First-principles data

| Crystal | Symmetry | Theory | Remark | Energy of formation [eV/atom] | experiment |
|---|---|---|---|---|---|
| Sn3PbSe2Te2 | Fmm2, No. 42 | PBEsol | - | -0.35 | - |
| Cu3Co3Te2O12 | I213 | r²SCAN+U | - | -1.13 | - |
| Fe3Pt2 | P-3m1 | mBEEF | doubtful: it includes the strain energy of another functional's geometry | -0.05 | - |
| NiPdZn5 | P4/mmm | r2SCAN | - | -0.21 | - |
| D022 TaPd3 | I4/mmm | PET-OMAD-S (machine-learned potential) | - | -0.53 | formation enthalpy -144.4 kJ/mol (direct synthesis calorimetry at 1473 K) |
| SrCa2Cu2Si2 | R-3m, No. 166 | r2SCAN | - | -0.39 | - |
| Ti4Al5 | I4/mmm, No. 139 | r2SCAN | - | -0.39 | - |
| Sr2Eu2SbAsO | I4mm | r²SCAN+rVV10 | - | -1.89 | - |
| Y2I3 | C2/m, No. 12 | vdW-DF3-opt2 | - | -1.14 | - |
| NaGeSbO5 | C2/c, No. 15 | r²SCAN+rVV10 | - | -1.86 | - |
| Ge2SbTe2 | R3m, No. 160 | r²SCAN+rVV10 | - | -0.03 | - |
| ThIrBi | F-43m | r2SCAN | - | -0.86 | - |
| La2ScN3 | Cm, No. 8 | r2SCAN | - | -1.68 | - |
| RbKCuAs | P21/m, No. 11 | r²SCAN+rVV10 | - | -0.43 | - |
| CuAgSn8 | C222 | vdW-DF-cx | doubtful: it includes the strain energy of another functional's geometry | -0.04 | - |
| Ru2MoAl7Co | Cm, No. 8 | PBEsol | - | -0.38 | - |
| Na3Ce2Cl8 | C2/m, No. 12 | r²SCAN+U | - | -2.32 | - |
| BaCaCr2O8 | P-3m1 | r2SCAN | - | -2.52 | - |
| La2Ta2C3 | C2/m, No. 12 | PET-OMat-S (machine-learned potential) | - | -0.35 | - |
| Zn4Si2O7(OH)2 | Cm, No. 8 | r2SCAN | - | -2.03 | - |
| AlAsSiSe | P3m1 | PET-MAD-S 1.6+D3(BJ) (machine-learned potential) | - | -0.47 | - |
| KRbNa2ZrTe4 | P2, No. 3 | SG4 | - | -0.84 | - |
| MgSc4Ag | P4/mmm, No. 123 | PBEsol | - | -0.08 | - |
| KGaSb4 | Pnma, No. 62 | HSE06 | - | -0.30 | - |